compound; symmetry; case; measured; method; remark; result
CaHfO3; No. 167; -; -; r²SCAN; -; "Bader volume averaged over Ca sites 12.3 Å3; Bader volume averaged over Hf sites 9.7 Å3; Bader volume averaged over O sites 14.2 Å3"
zincblende InN; -; biaxially strained by +0.8% in the (001) plane; unstrained InN (P63mc): volume = 15.39 Å³/atom (diffraction); optB88-vdW; -; cell volume per atom 16 Å³ per atom
Ni3Fe(PO4)4; Pm; -; -; r2SCAN+U; -; elastic constant C46 2.6 GPa
AgBiF4; No. 141; -; -; CAM-B3LYP; without LO-TO splitting; top zone-centre optical mode 426 cm-1
TiTa2Se4S2; No. 156; -; -; HSE06; -; calculated bandgap 0.0 eV
CsCuS; Cmcm; -; -; r2SCAN+rVV10; -; "maximum phonon frequency 438 cm-1; highest zone-centre LO frequency 438 cm-1; average phonon wavenumber 140 cm-1; θD (from mean phonon frequency) 269 K; width of the largest phonon bandgap 77 cm-1; ZPVE 26.1 meV per atom"
C9H14Cl2OTi; No. 4; -; -; r2SCAN+rVV10; -; "m*_DOS (electrons) 12 m₀; effective conduction band density of states (300 K) 1.1e+21 cm^-3; energy distance from the lowest conduction band to the next 0.00 eV; effective mass (holes) 9.7 m₀; hole DOS mass mdh 8.2 m₀; NV (300 K) 5.9e+20 cm^-3"
TlNiInI6; P-1; -; -; r2SCAN+U+rVV10; the magnetic order is undecided; "site magnetic moment (max.) 1.52 μ_B; μ_0M_s 0.06 T; magnetic energy difference ΔE = E_other − EFM (lowest-energy other order) -1 meV per magnetic atom"
L10 Ni2FeGa; I4/mmm; -; -; r²SCAN; -; "Ga 4p orbital occupancy per atom 2.9; Ga 4p-band center vs. EF (occupied states) -4.32 eV"
orthorhombic Cu2GeSe3; No. 44; temp. 300 K; thermal conductivity = 2.4 W/(m K) (polycrystal, 298 K); r²SCAN; -; "κ_lat (a axis) 5.7 W m-1 K-1; lattice thermal conductivity along the b axis 5.8 W m-1 K-1; c-axis lattice thermal conductivity 5.3 W m-1 K-1"
Ba2Zn2SbAsF2; P4mm; -; -; r²SCAN; -; "u_rms,∥c(As, 298 K) 0.109 Å; u_rms of As perpendicular to c at 298 K 0.107 Å; u_rms,∥c(F, 298 K) 0.126 Å; u_rms of F perpendicular to c at 298 K 0.112 Å"
Cd on AlGaSb2(001); -; -; -; r²SCAN; -; specific interfacial energy 0.438 J m⁻²
HoNi4As2; No. 136; -; -; r²SCAN; -; "unscreened plasma energy of the conduction electrons 2.96 eV; smallest principal Drude plasma energy ħω_p 2.56 eV; lowest bulk plasmon energy 18.88 eV; negative of the ratio of the real to the imaginary part of the permittivity at 633 nm 0.15; αs (opaque sample) 44 %; T_lum (film thickness 10 nm) 34 %"
ordered Hg0.5Cd0.25Zn0.25S; No. 121; Li_Cd center, growth conditions giving the lowest defect formation energy; -; r2SCAN with HSE06 band edges; -; "formation energy (charge +1, Fermi level at VBM) 0.48 eV; formation energy (charge -1, Fermi level at VBM) 1.01 eV"
Ba0.75Ca0.25MoO4; I41/a; random alloy; -; HSE06; -; "calculated Eg (with SOC) 5.38 eV; calculated bowing parameter b of the energy gap 0.16 eV"
ZrSn3S7Se; No. 156; -; -; rVV10; -; lowest zone-centre optic mode frequency (negative when imaginary) 18.53 cm-1
ZrN; No. 189; -; -; r²SCAN; without LO-TO splitting; top zone-centre optical mode 686 cm-1
RbMnAs2O7; No. 2; -; -; r2SCAN+U; -; ΔHf -1.7 eV atom⁻¹
Ca2SI2; No. 166; -; -; r2SCAN+rVV10 shifted to the HSE06 gap; -; "n∞ 2.03; high-frequency dielectric constant 4.13; n at 589 nm 2.10; optical birefringence (λ → ∞) 0.002; birefringence (λ = 589 nm) 0.002; Abbe number (νd) 22"
K2Sb4S7; C2/c; -; -; r²SCAN; -; total magnetic moment per atom 0.0 Bohr magnetons per atom
Cr2Pd9Sn; No. 123; -; -; r²SCAN; -; calculated bandgap 0.0 eV
VCr2Pd9; No. 123; -; -; r²SCAN; -; "electric field gradient Vzz at V -2.03 ×10²¹ V/m²; asymmetry parameter of the electric field gradient at V 0.00; magnitude of the V quadrupole coupling constant 2.56 MHz; highest V NQR frequency 0.548 MHz; electric field gradient Vzz at Cr -0.30 ×10²¹ V/m²; asymmetry parameter of the electric field gradient at Cr 0.00"
La2Si2O7; No. 1; F_O center, under growth conditions most conducive to the defect, on the 1a site at (0.64, 0.04, 0.01); -; r2SCAN with HSE06 band edges; further charges may be stable; formation energy (charge +1, Fermi level at VBM) -3.13 eV
LaCu7O12; No. 204; -; -; r2SCAN+DMFT at 600 K; -; magnetic-ion character at the poorer band edge in DMFT, set to 0 if gapless or if a wide band determines the gap 0.00 %